Simulation summary

Formula & Space group & System & Functional & Remark & Result & experiment \\
\hline
AgFe₄Hf & F-43m, cubic & - & r2SCAN meta-GGA & - & density of states at the Fermi level 0.32 per eV per atom & - \\
Ga₄AuSr & Cmcm, orthorhombic & - & r2SCAN meta-GGA & - & average Sr Bader charge 1.34 e; average Au Bader charge -1.22 e; average Ga Bader charge -0.03 e & - \\
zinc-blende Ge₀.₅Si₀.₅ & F-43m, cubic & (100) slab & r²SCAN+rVV10 & may be polar & γ_surf 1.47 J/m2 & - \\
CsGeH₃ & R3m, rhombohedral & - & r2SCAN meta-GGA & - & ion-clamped dielectric constant (r²SCAN) 4.01 & - \\
3R-CrAgO₂ & - & - & r²SCAN+U & - & average QTAIM atomic volume of Ag 17.9 Å3; average QTAIM atomic volume of Cr 7.7 Å3; average QTAIM atomic volume of O 11.2 Å3 & - \\
Th8In & I4/mmm & - & r2SCAN meta-GGA & - & atomic volume 31.8 Å3/atom & - \\
Al₇Au₂Y₃ & R-3m, rhombohedral & - & r2SCAN meta-GGA & metallic, and in good metals electrons carry most of the heat & K/G 1.54; longitudinal sound velocity 5.49 km s⁻¹; shear wave velocity 3.24 km s⁻¹; average acoustic velocity 3.59 km s⁻¹; T_D 399 K; minimum lattice thermal conductivity κ_min 0.93 W m⁻¹ K⁻¹ & - \\
film of germanium telluride (11-20) (R3m) on zirconium diselenide (0001) (P-3m1) & - & - & r²SCAN+rVV10 with HSE06 band edges & - & E_c(GeTe) - E_c(ZrSe₂) 0.45 eV & - \\
hafnium silicate (100) (I4₁/amd)/NbRuSb(110) (F-43m) interface & - & - & r²SCAN+rVV10 & - & interface separation energy 1.77 J/m2; minimum atom–atom distance between film and substrate 2.04 angstrom; interfacial dipole energy 0.0478 eV & - \\
BiPt3O8 & P63mc & - & r2SCAN meta-GGA & - & F_vib including zero-point energy at 50 K 70 meV per atom; F_vib including zero-point energy at 100 K 68 meV per atom; F_vib including zero-point energy at 200 K 59 meV per atom; F_vib including zero-point energy at 298 K 43 meV per atom; F_vib including zero-point energy at 600 K -42 meV per atom; F_vib including zero-point energy at 1000 K -209 meV per atom & - \\
tetragonal SiS₂ & - & -1.6% biaxial strain in the (110) plane & DFT (PBEsol) & - & atomic volume 21.3 Å3/atom & unstrained SiS2 (I-42d): volume = 21.34 Å³/atom (diffraction) \\
Ti3Co2Pd & P4/mmm & - & r2SCAN meta-GGA & - & atomic volume 14.1 Å3/atom & - \\